Computed values

At the PBE level, B33 titanium nickelide (Cmcm, No. 63) shows a V/N of 13.8 Å³/atom. Experimentally, TiNi (P21/m) has a volume of 13.73 Å³/atom (diffraction).